With DFT-HSE06, we obtain for the (010) surface of AuTe2Cl in Cm (6.0 Å film) a computed E_gap of 0.0 eV.
With DFT-r2SCAN, we obtain for ScSrSi in P4/nmm a computed E_gap of 0.0 eV.
With DFT-r2SCAN, we obtain for Y3BaSi4 in Pmmn a computed E_gap of 0.0 eV.
Calculations on AuK2Cs3Sb2 in R-3m (+2.4% biaxial strain parallel to (0001)) with r2SCAN+D3(BJ) yield a computed E_gap of 1.5 eV.
Calculations on BaCuSn in Imm2 (on the lattice of BaAgSn) with r2SCAN+SOC yield a computed E_gap of 0.0 eV.
With DFT-HSE06, we obtain for PtRhMo2 in P4/mmm a computed E_gap of 0.0 eV.
With r2SCAN+U, we obtain for CaLa4Mo2O12 in C2/m a computed E_gap of 2.2 eV.
With DFT-HSE06, we obtain for the (10-10) facet of AgCa2 in P-62m (film thickness 21.2 Å) a computed E_gap of 0.0 eV.
Calculations on Ba2Cu3CmO6 in P4/mmm with r2SCAN+U yield a computed E_gap of 0.6 eV.
With DFT-PBEsol, we obtain for PtCo5MoTa in P4/mmm a computed E_gap of 0.0 eV.
Calculations on Ba4ClF7 in Pm with DFT (LDA) yield a computed E_gap of 5.6 eV.
Calculations on a random alloy of AgInTe0.75Se1.25 in I-42d with DFT-HSE06 yield a computed E_gap of 0.9 eV.
Calculations on CrMoAs2 in Imm2 with DFT-HSE06 yield a computed E_gap of 0.0 eV.
Calculations on alpha-zinc pyrovanadate in C2/c with M06-SX yield a computed E_gap of 4.6 eV.
Calculations on Ba2Ta6O21Se2 in C2/m with DFT-r2SCAN yield a computed E_gap of 3.4 eV.
With DFT-r2SCAN, we obtain for LiIn11P12F72 in P-3m1 a computed E_gap of 4.9 eV.
Calculations on InGa2PSb2 in Cm (on the lattice of InGa2AsSb2) with DFT-HSE06 yield a computed E_gap of 0.3 eV.
With DFT-HSE06, we obtain for V3B2O6 in P-31c a computed E_gap of 3.5 eV.
With DFT-HSE06, we obtain for Ni2SrSi2 in I4/mmm (-3.6% biaxial strain parallel to (001)) a computed E_gap of 0.0 eV.
Calculations on GaAlCs2C4O12 in P-1 (+2% strain along the [100] axis, no transverse cell relaxation) with DFT-HSE06 yield a computed E_gap of 6.1 eV.
With r2SCAN+U, we obtain for Cs2U3TaO12 in C2/m a computed E_gap of 1.4 eV.
Calculations on Ca2BaO3 in P-3m1 with DFT-r2SCAN yield a computed E_gap of 2.9 eV.
Calculations on Te4As3PI4 in P3m1 with HSE06+D3(BJ) yield a computed E_gap of 1.4 eV.
Calculations on olivine YbNaGeO4 with DFT-HSE06 yield a computed E_gap of 5.0 eV.
Calculations on Nd2NI3 in P-1 with DFT-HSE06 (remark: 4f levels left out) yield a computed E_gap of 3.4 eV.
Calculations on TiHfSe3Te in Cm with rev-vdW-DF2 yield a computed E_gap of 0.0 eV.
With DFT-PBEsol, we obtain for GaCu2Sr2 in Immm a computed E_gap of 0.0 eV.
Calculations on MgWO4 (magnesium tungsten oxide) in P-1 with DFT-r2SCAN yield a computed E_gap of 5.2 eV. Measurements on MgWO4 (P2/c) find an optical gap of 4.17 eV (at an unstated temperature, by ultraviolet–visible spectroscopy, on a sample made by solid-state reaction).
With DFT-HSE06, we obtain for InSiS3 in R-3 a computed E_gap of 2.1 eV.
Calculations on K2BaPbF8 in P2/m with DFT-HSE06 yield a computed E_gap of 4.0 eV.
With DFT-PBEsol, we obtain for Tl6OSe2 in P-3m1 a computed E_gap of 0.0 eV.
With rSCAN, we obtain for Hf3MoN in Pm-3m a computed E_gap of 0.0 eV.